What is the electron affinity of radon? It is zero or negative, since the atom doesn't bind an extra electron. The electron affinity of thorium is 59 kJ/mol. Tables give the electron affinity of uranium as 30 kJ/mol.